DFT results

| formula | space group | case | experiment | method | remark | result |
|---|---|---|---|---|---|---|
| AsGa | - | - | band gap 1.4 eV (300 K) | GW (G₀W₀@LDA) | - | calculated direct gap E$_g$,dir 0.938 eV |
| ordered Ir$_2$NiPdGe$_{1.5}$Si$_{2.5}$ | Pm, #6 | - | - | PET-OMat-S (machine-learned potential) | - | volume per atom 14.7 Å3/atom |
| LaPRu$_2$ | Cmcm, #63 | - | - | r2SCAN | - | density 8.47 g/cm3; cohesive energy E$_c$ 5.80 eV per atom; total DOS at the Fermi energy 0.446 per eV per atom |
| BO$_9$Sm$_3$W | P6$_3$, #173 | - | - | r2SCAN | - | static dielectric constant ε$_0$ 14.7 |
| ZrAsTe | P4/nmm | - | - | r²SCAN+rVV10 | - | calculated VBM–CBM gap 0.00 eV |
| FeSO4F | C2/c | - | a = 7.365, b = 7.09, c = 7.368 Å (2 K, neutron powder diffraction, on the paper's own axes) | PBEsol | not the ground state | density 3.363 g/cm3; nearest-neighbor distance averaged over all atoms 1.615 angstrom; lattice parameter a 7.355 angstrom; lattice parameter c 7.371 angstrom; conventional unit-cell parameter β 119.6 degrees; S–neighbour distance averaged over the 4 closest atoms 1.483 angstrom |
| PdTe$_2$ | P$\bar{3}$m1, #164 | +1.6% biaxial strain in the (0001) plane | unstrained PdTe2 (CdI2-type, P-3m1): resistivity 70 μΩ cm (single crystal, in the basal plane, 300 K, electrical transport); unstrained PdTe2 (P-3m1): resistivity 23 μΩ cm (single crystal, 295 K, electrical transport), electron–phonon coupling constant 0.59 (polycrystal, by McMillan's formula, McMillan formula with mu* = 0.13) | r2SCAN | - | lowest optical-branch frequency at the BZ center (negative for an imaginary mode) 65.76 cm⁻¹; ρ$_{ph}$(300 K) in the ab plane 23.80 μΩ·cm; c-axis electron-phonon resistivity at 300 K 28.96 μΩ·cm; electron-phonon mass enhancement parameter λ 0.584; mean free path of electrons at 300 K 6.282 nm |
| stishovite (SiO2) | P42/mnm | (100) surface, 16.9 Å film | SiO2 (phase not stated): mean surface energy 0.287 J/m² (surface free energy in vacuo) | PBE | - | specific surface energy 0.98 J m-2 |
| F$_4$FeRb | P$\bar{6}$2m, #189 | - | - | r²SCAN+U | - | density 3.69 g/cm3; signed distance to the hull of all other phases (positive above) 15 meV/atom |
| rock-salt SeY | Fm$\bar{3}$m, #225 | - | volume 23.76 Å³/atom (diffraction) | AM05 | - | volume per atom 23.4 Å3/atom |
| B$_3$HgLiO$_6$ | P2$_1$/c, #14 | - | - | HSE06 | - | highest phonon frequency at Γ with the non-analytical term correction 1592 cm⁻¹ |
| HfZrN2 | P-6m2 | -0.5% uniaxial strain along [1-100] | - | AM05 | - | near-Fermi-level density of states (DOS, window half-width ≈ 0.2 eV) 0.271 states/eV per atom |
| CoCsH$_6$Li$_2$ | Cmmm, #65 | - | - | PBE | - | density 2.70 g/cm3; cohesive energy E$_c$ 2.59 eV per atom |
| Br$_4$PoZn$_3$ | P1, #1 | - | - | HSE06 | - | calculated VBM–CBM gap 3.14 eV |
| LaNiSi | I4$_1$md, #109 | - | superconducting temperature 1.25 K (by magnetic susceptibility, on a polycrystal) | isotropic Eliashberg theory in PBEsol | - | isotropic Eliashberg T$_c$ 3.3 K |
| cubic BN | - | -2% biaxial strain in the (001) plane | - | BLYP | - | reciprocal of the direction-averaged inverse hole effective mass 0.536 m₀; strain energy per atom 14.21 meV/atom; half-trace of the in-plane stress tensor (compression negative) -18.64 GPa |
| BiIrZr | F$\bar{4}$3m, #216 | - | - | r²SCAN+D4 | - | density 12.32 g/cm3; signed distance to the hull of all other phases (positive above) -145 meV/atom |
| Rb$_2$S$_4$SiZn | I$\bar{4}$, #82 | - | - | r²SCAN+rVV10 | - | net magnetization 0.00 Bohr magnetons per atom |
| Na2CdO2 | C2 | - | - | r2SCAN | - | net magnetization 0.00 Bohr magnetons per atom |
| AsBe$_2$CaP | Pnma, #62 | - | - | HSE06 | - | calculated VBM–CBM gap 1.03 eV |
| K5Cu3Br9 | Cm | - | - | r²SCAN+rVV10 | - | volume per atom 29.4 Å3/atom |
| FO$_3$Tc | P2$_1$/c, #14 | - | - | r²SCAN+rVV10 | - | density 4.29 g/cm3; signed distance to the hull of all other phases (positive above) -12 meV/atom; cohesive energy E$_c$ 4.83 eV per atom |
| CsLuO$_7$Ta$_2$ | R3, #146 | - | - | r2SCAN | - | volume per atom 21.1 Å3/atom |
| Zn2InGa3Te8 | C2 | - | - | PBEsol | - | In–neighbour distance averaged over the 4 closest atoms 2.793 angstrom; Ga–neighbour distance averaged over the 4 closest atoms 2.642 angstrom |
| HfSiTe | Cmcm, #63 | (010) slab | - | PBE | - | E$_{vac}$ − E$_F$ 4.64 eV |
| LaIr2Si2 | I4/mmm | (001) surface, another cut | - | r2SCAN | - | specific surface energy 1.45 J m-2 |
| Cs$_2$F$_6$LiY | Fm$\bar{3}$m, #225 | - | - | the Bethe-Salpeter equation (on r²SCAN's bands) | - | Bethe-Salpeter binding energy E$_b$ of the first singlet exciton 2.599 eV; E(first bright exciton) − E(S$_1$) 187 meV; energy of the first non-dark singlet exciton relative to the lowest singlet 187 meV; total oscillator strength of the lowest bright exciton 0.90 per nm³; oscillator strength of the first bright exciton along its strongest polarization direction 0.9 per nm³; E(S$_1$) − E(T$_1$) 303.5 meV |
| rock-salt BrK | - | at 1.5 GPa | BrK (Fm-3m): highest zone-centre phonon 115 cm⁻¹ (film, far-infrared transmission) | PET-OMAD-S (machine-learned potential) | without LO-TO splitting | highest phonon wavenumber at q = 0 (without LO–TO splitting) 132 cm⁻¹ |
| Ga4Al2P3As3 | P-4m2 | - | - | PBE | - | calculated VBM–CBM gap 1.18 eV |
| MnP-type PtSi | - | (010) slab, 7.3 Å film | - | PBE | - | nearest-neighbor distance averaged over all atoms 2.389 angstrom; height difference between the highest and lowest nuclei in the film 5.404 angstrom; shortest interatomic contact 2.361 angstrom |
| RhPdBe2 | Fm-3m | pair: Pd Rh | - | a learned potential, in random cells that it relaxed and DFT didn't | - | MLFF-predicted energy of ordering for MLFF-relaxed structures not relaxed in DFT 1 meV/atom |
| COTi$_2$ | P6$_3$/mmc, #194 | - | - | r2SCAN | - | calculated VBM–CBM gap 0.00 eV |